Computed values

## Cs₂Mg(TeO₃)₂ (R-3m)
r2SCAN+rVV10 results
theoretical minimum direct band gap: 4.30 eV

## CaHfO₃ (R3c)
HSE06 hybrid DFT results
mean atomic volume: 13.0 Å3/atom

## NbVCN (P3m1)
GGA-PBEsol results
bulk modulus: 312 GPa

## Na₂(BF₄)(BH₄) (Amm2)
r2SCAN meta-GGA results
E_f: -1.76 eV atom⁻¹

## K₂C₃O₄F₆ (Pnnm)
PBE0 results
mean atomic volume: 15.5 Å3/atom

## YNi₄B₄ (P4₂/n)
r2SCAN meta-GGA results
mean atomic volume: 10.4 Å3/atom

## TaZnAl (Cmcm)
r2SCAN meta-GGA results
E_f: -0.34 eV atom⁻¹

## LuZrF7 (P21212)
r2SCAN meta-GGA results
mean atomic volume: 14.3 Å3/atom

## In₃GaSe₄ (Pm), two-dimensional structure, 2 layers
PBE+D3(BJ) results
theoretical direct gap Eg,dir: 1.157 eV

## TaHf₂N₃ (P-6m2), on the lattice of TaNb2N3
GGA-PBEsol results
density of states within about 0.2 eV of the Fermi energy: 0.514 states/eV per atom
Drude plasma energy ħω_p averaged over directions: 4.516 eV
Drude ħω_p (ab-plane component): 4.933 eV
ħω_p,c: 3.539 eV
ρ0λ averaged over transport directions: 10.08 10⁻¹⁶ Ω m²
(ρλ)_ab: 8.065 10⁻¹⁶ Ω m²

## InGaN₂ (R3m), +1% uniaxial strain along [0001]
PBEsol on HSE06 bands + spin-orbit coupling results
electron mobility averaged over all directions at 300 K: 2705 cm2/V·s
electron mobility along the stress direction at 300 K: 2946 cm2/V·s
average μe perpendicular to the stress direction at T = 300 K: 2584 cm2/V·s
300 K hole mobility μp, avg. over crystal directions: 83.85 cm2/V·s
μh along the stress axis at 300 K: 33.10 cm2/V·s
mean transverse hole mobility μh (⊥ loading axis, T = 300 K): 109.2 cm2/V·s

## SrPd₃Cu₂ (P6/mmm)
GGA-PBEsol results
E_f: -0.35 eV atom⁻¹

## Al7GaP4As4 (Pmm2), neutral As-on-P antisite (next to 4 Al), 32-atom cell
rSCAN results
theoretical electronic gap between occupied and empty levels: 1.616 eV

## CsHoS₂ (I4/mcm)
r2SCAN+rVV10 results
density: 4.74 g/cm^3
formation energy with respect to competing phases: 266 meV per atom

## CdZnS₂ (P-4m2), -1.2% biaxial strain in the (001) plane
GGA-PBEsol results
remark: without LO-TO splitting
maximum zone-center phonon frequency (no LO-TO splitting): 312 cm^-1

## inverse perovskite LiBaF₃
PET-MAD-S 1.6 (machine-learned potential) results
minimum optical phonon frequency ω_min at the Γ point (imaginary modes negative): 142.6 cm^-1

## RbNbO₃ (Pbcm)
r2SCAN meta-GGA results
E_f: -2.62 eV atom⁻¹

## Th₂Cd₁₇ (R-3m)
r2SCAN meta-GGA results
E_f: -0.11 eV atom⁻¹

## MgZnO₂ (R-3m), +1.5% biaxial strain in the (0001) plane
GGA-PBEsol results
c33: 294.0 GPa
c44: 67.02 GPa
E_strained − E_unstrained: 4.076 meV per atom
mean biaxial stress (tension positive): 5.123 GPa
Poisson's ratio (Voigt–Reuss–Hill average): 0.289
polycrystalline longitudinal sound velocity: 7.095 km/s

## Na3AlF6 (R3)
r2SCAN+rVV10 results
remark: without LO-TO splitting
maximum zone-center phonon frequency (no LO-TO splitting): 590 cm^-1
observed: Na3AlF6 (P21/c): highest zone-centre phonon = 608 cm⁻¹ (powder, 295 K, ATR infrared)

## CuI₃ (Cm)
r2SCAN+rVV10, at 0 K, by one route results
spontaneous polarization Ps: 28.1 μC/cm²

## Hf3ON2 (R-3m)
r2SCAN meta-GGA results
E_f: -2.11 eV atom⁻¹

## orthorhombic SnS (Pnma)
r2SCAN meta-GGA results
E_f: -0.49 eV atom⁻¹
observed: formation enthalpy = -100 kJ/mol (298 K)

## Zr₂SbN (P6₃/mmc)
r2SCAN+rVV10 results
magnetic moment per atom: 0.00 μ_B/atom